{"formula": "ZnHgSn2As4 (zinc mercury tin arsenide)", "sg": "I-4, no. 82", "xc": "HISS", "hole mass (harmonic mean over directions) [m_e]": 0.072, "energy of mixing from HgSnAs2 and ZnSnAs2 in the I-42d structure [meV/atom]": 3.798}
{"formula": "Hf6AuSn2", "sg": "P-62m", "xc": "r²SCAN", "states at the Fermi level per eV per atom of its element (Hf 5d)": 0.76, "states at the Fermi level per eV per atom of its element (Au 5d)": 0.10, "states at the Fermi level per eV per atom of its element (Sn 5s)": 0.006, "states at the Fermi level per eV per atom of its element (Sn 5p)": 0.16}
{"formula": "chalcopyrite ZnSnAs2", "sg": "I-42d, no. 122", "xc": "HSEsol", "calculated least direct gap [eV]": 0.73, "lab value": "band gap = 0.7 eV (polycrystal, thermal gap from Arrhenius slope of high-temperature conductivity)"}
{"formula": "Mg2ScSbO6", "sg": "R3, no. 146", "xc": "r²SCAN", "strongest Raman line [cm-1]": 721, "strongest Raman line percent of area": 35, "strongest Raman line efficiency [×10⁻⁹ per cm per sr]": 100, "total Raman efficiency [×10⁻⁹ per cm per sr]": 290, "mean electronic permittivity": 3.68}
{"formula": "Cs2K2Mg4SbAs3", "sg": "I4mm", "xc": "HSE", "volume [Å³ per atom]": 31.1}
{"formula": "AlB2-type ZrB2", "case": "under +4.5% shear between [11-20] and [1-100]", "xc": "r²SCAN", "mean distance to the nearest neighbour [Å]": 2.033, "shortest distance from B to its first shell of neighbours [Å]": 1.786, "longest distance from B to its first shell of neighbours [Å]": 1.875}
{"formula": "Cs2BaI4", "sg": "C2/m", "xc": "r2SCAN+rVV10", "distance to the next valence band [eV]": 0.27}
{"formula": "ZnInAlTe3Se", "sg": "P1, no. 1", "xc": "r2SCAN and r2SCAN+rVV10", "highest polar longitudinal frequency [cm-1]": 350}
{"formula": "Zr6CSb", "sg": "R-3, no. 148", "xc": "HSE", "formation energy [eV per atom]": -0.51}
{"formula": "RhIrTaO6 (rhodium iridium tantalum oxide)", "sg": "P4_2nm, no. 102", "xc": "r²SCAN", "plasma frequency [eV]": 0.31, "rms Fermi velocity [×10⁵ m/s]": 1.61, "lowest plasma frequency [eV]": 0.20, "highest plasma frequency [eV]": 0.35, "resistivity times mean free path along best axis [×10⁻¹⁶ Ω m²]": 914, "spin polarisation of current [%]": -71}
{"formula": "Ag4HgCl7", "sg": "P-1", "xc": "r2SCAN+rVV10", "states at the Fermi level per eV per atom of its element (Ag 4d)": 0.48, "states at the Fermi level per eV per atom of its element (Hg 5d)": 0.010, "states at the Fermi level per eV per atom of its element (Cl 3p)": 0.34}
{"formula": "LaPt2SnP", "sg": "P4/nmm", "xc": "r²SCAN", "calculated band gap [eV]": 0.00}